DFT results

Within r²SCAN+D3(BJ), CdSb<sub>2</sub>S<sub>4</sub> in R-3m is found to have a CBM effective mass of 0.25 m_0.
Within r²SCAN+U, CrTa<sub>3</sub>P<sub>6</sub>O<sub>24</sub> in R3 is found to have an electron effective mass m<sub>n</sub>* (density of states) of 5.6 m_0, an effective density of states at the conduction band edge at 300 K of 3.3e+20 per cm³, a CB1–CB2 separation within the CBM spin channel of 0.00 eV, an energy of the opposite-spin conduction band minimum above the CBM of 0.03 eV, a hole density-of-states effective mass of 22 m_0 and a N<sub>v</sub> at 300 K of 2.7e+21 per cm³.
Within r²SCAN + spin-orbit coupling, Rb2SnBr6 in I4/m is found to have a spin splitting of the valence band of 0.00 meV, a spin-splitting parameter α of the valence band of 0.00 eV Å, a CB spin splitting of 0.00 meV and a SOC-induced spin-splitting parameter α (conduction band) of 0.00 eV Å.
PuCs<sub>2</sub>Br<sub>4</sub>Cl<sub>2</sub> in C2/m was studied in r²SCAN+U, where its net spin moment equals 0.00 Bohr magnetons per atom.
NiAs-type manganese arsenide was studied in r²SCAN+rVV10, where its formation energy per atom equals -0.46 eV/atom. In experiments on MnAs (P63/mmc), the formation enthalpy is -59.9 kJ/mol (powder).
AgAlCl4 in I-4 was studied in r²SCAN+rVV10, where its E<sub>hull</sub> equals 14 meV/atom, its cohesion energy equals 3.48 eV/atom and its calculated density equals 2.88 g/cm3.
Fr2OsO3 in P63/mmc was studied in r²SCAN+rVV10, where its net spin moment equals 0.00 Bohr magnetons per atom.
Within r²SCAN+rVV10, the strontium tin sulfide SrSn<sub>3</sub>S<sub>4</sub> in Pm is found to have an average Bader charge of Sr of 1.52 e, an average Bader charge of Sn of 1.00 e and an average Bader charge of S of -1.13 e.
Within r²SCAN, intermetallic Zr<sub>2</sub>Rh<sub>2</sub>In in P4/mbm is found to have a Zr-4d N(E<sub>F</sub>) per eV per Zr atom of 0.74, a Rh-4d N(E<sub>F</sub>) per eV per Rh atom of 0.33, an In-5s N(E<sub>F</sub>) per eV per In atom of 0.039 and an In-5p N(E<sub>F</sub>) per eV per In atom of 0.39.
Within PET-OMAD-S (machine-learned potential), GaAl<sub>4</sub>As<sub>3</sub>Bi<sub>2</sub> in R3m is found to have a lowest ω<sub>opt</sub>(Γ) (< 0 if imaginary) of 27.17 1/cm, an isotropic average of the lattice thermal conductivity tensor at 300 K of 7.342 W m-1 K-1, a κ<sub>ph</sub>(300 K) perpendicular to the c axis of 9.166 W m-1 K-1, a lattice thermal conductivity κ<sub>L</sub> along c at 300 K of 3.694 W m-1 K-1 and a direction-averaged lattice contribution to the thermal conductivity at 300 K with every element isotopically pure of 7.347 W m-1 K-1.
Within r²SCAN, Pb<sub>2</sub>C<sub>2</sub>O<sub>4</sub>Cl<sub>2</sub> in C2/m is found to have a bandgap pressure coefficient α<sub>P</sub> of -102 meV/GPa, a calculated change in band gap per unit volumetric strain of 3.69 eV, a calculated direct band gap deformation potential ∂E<sub>g</sub>,dir/∂ln V of 1.76 eV and a bulk modulus of elasticity of 36.0 GPa.
Within r²SCAN, As on N's site next to Mg on Ga's site in wurtzite GaN in P63mc (remark: As_N–Mg_Ga can rearrange into a lower defect) is found to have a binding energy of the complex (As<sub>N</sub><sup>+1</sup> + Mg<sub>Ga</sub><sup>-1</sup> -> (As<sub>N</sub>–Mg<sub>Ga</sub>)<sup>0</sup>, positive means attraction) of 0.61 eV and a binding energy of the complex (As<sub>N</sub><sup>0</sup> + Mg<sub>Ga</sub><sup>-1</sup> -> (As<sub>N</sub>–Mg<sub>Ga</sub>)<sup>-1</sup>, positive means attraction) of -0.19 eV.
Within r²SCAN shifted to the HSE06 gap, the silver zinc aluminum oxide AgZn<sub>2</sub>AlO<sub>4</sub> in I-42m is found to have a calculated blueshift of the absorption onset from the bandgap of 0.55 eV, a direct absorption onset at α = 10 μm⁻¹ of 4.20 eV, a 589 nm absorption coefficient due to k-conserving transitions of 0.00 per μm and a maximum theoretical PV efficiency for a 0.5-micrometer-thick absorber (direct absorption only) of 9.2 %.
Sn<sub>3</sub>PdIrRhLa<sub>3</sub> in P-6 was studied in r²SCAN, where its V/N equals 23.4 A^3/atom.
Within r²SCAN, BiCuOSe in P4/nmm is found to have a V/N of 17.3 A^3/atom.
Within r²SCAN+rVV10, BaSeS3 in Pnma is found to have a largest phonon frequency in the Brillouin zone of 389 1/cm, a phonon band centre of 174 1/cm, a Θ<sub>D</sub> from the first moment of the phonon DOS of 333 K, a largest gap in the phonon spectrum of 80 1/cm, a vibrational zero-point energy of 32.3 meV/atom and a specific heat c<sub>v</sub> at 298 K of 0.370 kJ/(kg K).